Computed values

Within GGA-PBEsol, the Ti2W2CN (100) surface (I-4m2, No. 119) (t_film = 4.2 Å) is found to have a density of states within about 0.2 eV of the Fermi level of 0.764 states/eV per atom.
Hf6AlGaP (P-6, No. 174) was studied in HSE06 hybrid DFT, where its volume equals 19.4 Å³ per atom.
Gallium-site indium complexed with nitrogen-site carbon in gallium(III) nitride was studied in HSE06 hybrid DFT, where its binding energy (positive if they attract) (Fermi level at mid-gap) equals -0.05 eV, its binding energy (positive if they attract) (Fermi level at the conduction band's bottom) equals -0.05 eV and its binding energy (positive if they attract) (between neutral defects) equals 0.18 eV.
the Cu4TeSe5 (111) surface (Pmmn, No. 59) was studied in r2SCAN meta-GGA, where its work function equals 5.21 eV.
PbGe3 (R3m, No. 160) (same cell size and shape as SnGe3) was studied in HSE06 hybrid DFT, where its density of states within about 0.2 eV of the Fermi level equals 0.063 states/eV per atom.
AgGa3Cr8Se16 (P-4m2) was studied in r2SCAN meta-GGA, where its volume equals 21.6 Å³ per atom.
Within r²SCAN+rVV10, Cs2Ni3S4 (P6_3/mmc, No. 194) (absolute temperature 600 K) is found to have a lattice thermal conductivity of 1.6 W/(m K), an isotopically pure lattice thermal conductivity of 1.6 W/(m K), a lattice thermal conductivity in 100 nm grains of 1.4 W/(m K), a lattice thermal diffusivity of 0.96 mm²/s, an isochoric heat capacity of 1.66 MJ/(m³ K) and a heat capacity weighted anharmonic linewidth percent of frequency of 2.8.
Within PET-MAD-S 1.6 (machine-learned potential), AgAuCuVTe4 (P222, No. 16) is found to have a bulk modulus of 26 GPa.
AlB2-type ScB2 (P6/mmm) was studied in r2SCAN meta-GGA, where its volume equals 10.1 Å³ per atom. In experiments on it, the volume is 10.08 Å³/atom (diffraction).
Ba2Mg5Zn5 (Pmmm, No. 47) was studied in r2SCAN meta-GGA, where its unscreened plasma energy of free electrons equals 4.49 eV, its least unscreened plasma energy over polarisations equals 3.68 eV, its lowest plasmon equals 10.09 eV, its plasmonic quality −ε1/ε2 at 633 nm equals 0.70, its sunlight absorbed by an opaque piece equals 29 % and its daylight through a 10 nm film equals 27 %.
Within MACE-MPA-0 (machine-learned potential), TaNi6In (P4/mmm) is found to have a shear modulus (Hill average) of 91.10 GPa, a Young's modulus (Hill average) of 233.6 GPa, an elastic constant C11 of 275.1 GPa, an elastic constant C12 of 143.2 GPa, an elastic constant C13 of 132.8 GPa and an elastic constant C33 of 244.0 GPa.
Rh6Ga5Sn (Cmmm, No. 65) was studied in r2SCAN meta-GGA, where its unscreened plasma energy of free electrons equals 5.66 eV, its least unscreened plasma energy over polarisations equals 4.87 eV, its lowest plasmon equals 18.53 eV, its sunlight absorbed by an opaque piece equals 44 %, its daylight through a 10 nm film equals 29 % and its width of hyperbolic range equals 0.00 eV.
Within r2SCAN meta-GGA, Co5RhIr6 (Immm, No. 71) is found to have an energy of formation of 0.06 eV per atom.
Within r2SCAN meta-GGA, MgF2·2H2O (C2/m, No. 12) is found to have a r2SCAN gap without the coupling of 6.37 eV.
The neutral indium vacancy in MgTiPdIn (P4mm, No. 99) (32-atom supercell, referenced to the pure elements) was studied in GGA-PBEsol, where its defect formation energy equals 1.64 eV.
Within r2SCAN meta-GGA, La(SeO3)F (P2_1/m, No. 11) (remark: elastically unstable) is found to have an elastic constant (C46) of -6.6 GPa.
Within r²SCAN with HSE06 band edges, the barium vacancy in Ba2B4Se13 (P2_1/c, No. 14) (crystallographic site 4e at (0.1, 0.1, 0.22), synthesis conditions most favoring the defect) is found to have a formation energy with Fermi level at valence band top (charge -2) of 2.52 eV.
EuGe2I6 (C2/m, No. 12) was studied in r²SCAN+rVV10, where its mean Bader basin volume (Eu) equals 21.6 Å³, its mean Bader basin volume (Ge) equals 19.6 Å³ and its mean Bader basin volume (I) equals 47.2 Å³.
Within r²SCAN with HSE06 band edges, the aluminum vacancy in strontium thioaluminate (Fddd, No. 70) (32h site at (0.08, 0.3, 0.25)) (remark: further charges may be stable) is found to have a transition level above valence band (+3/+2) of 0.32 eV, a transition level below conduction band (+3/+2) of 4.49 eV, a transition level above valence band (+2/+1) of 0.84 eV, a transition level below conduction band (+2/+1) of 3.98 eV, a transition level above valence band (+1/-1) of 1.89 eV and a transition level below conduction band (+1/-1) of 2.92 eV.
Within r2SCAN meta-GGA, V2CrNi (P4/mmm) is found to have a nearest neighbours (V–Cr) of 2.51 Å and a nearest neighbours (V–Ni) of 2.54 Å.
A neutral Al-on-In antisite (site 4 of 4) in In4GaAl2As7 (R3m) (42-atom cell) was studied in GGA-PBEsol, where its theoretical gap between filled and empty levels equals 0.026 eV.
Within r2SCAN meta-GGA, LaC6O (P-3m1, No. 164) is found to have a net moment of 0.00 μB per atom.
Within DFT-LDA, Al3P2As (Imm2, No. 44) (+1.6% isotropic strain within the (001) plane) is found to have a volume of 21.2 Å³ per atom.
ZrMn6Al6 (Imm2, No. 44) was studied in r2SCAN meta-GGA, where its bulk modulus equals 99 GPa.
Within HSE06 hybrid DFT, Rb2Rh2US6 (C2/m, No. 12) is found to have a theoretical band gap of 1.85 eV.
Gd3NbO7 (Pnma, No. 62) was studied in HSE06 hybrid DFT, where its electronic permittivity equals 4.29, its refractive index equals 2.07, its birefringence equals 0.039, its reflectance below the gap equals 0.122 and its electronic polarisability equals 18.8 Å³ per formula unit.
Within r2SCAN meta-GGA, Ca4Cu3Ge (Pmm2, No. 25) is found to have an energy of formation of -0.26 eV per atom.
Al2Ga4PAs5 (Pmm2, No. 25) was studied in GGA-PBEsol (remark: doubtful), where its mean electronic relative permittivity equals 11.69 and its long-wavelength refractive index (mean over directions) equals 3.419.
Pr(SO4)(OH) (P2_1/c, No. 14) was studied in r2SCAN meta-GGA, where its electrons per atom (filled shells, Pr 5d) equals 1.1, its band centre from the valence band top (filled shells, Pr 5d) equals -3.20 eV, its electrons per atom (filled shells, H 1s) equals 0.3, its band centre from the valence band top (filled shells, H 1s) equals -4.61 eV, its electrons per atom (filled shells, S 3p) equals 1.2 and its band centre from the valence band top (filled shells, S 3p) equals -6.05 eV.
Within r²SCAN with HSE06's shift, Ge9As15Te56S20 glass (at.%) (remark: a learned potential made the glass; this method failed a lab check: Tauc gap, between like materials) is found to have a theoretical Tauc gap of 0.774 eV.
Within r²SCAN+U, Li3Sr2MoO6 (C2/m, No. 12) is found to have an electron density of states mass of 17 m_e, an effective density of conduction states at 300 K of 1.7e+21 per cm³, a distance to the next conduction band of its spin of 0.08 eV, a hole density of states mass of 18 m_e, an effective density of valence states at 300 K of 1.9e+21 per cm³ and a distance to the next valence band of its spin of 1.77 eV.
Within r²SCAN+rVV10, KTl2RhBr6 (P2_1/c, No. 14) is found to have a volume of 30.9 Å³ per atom.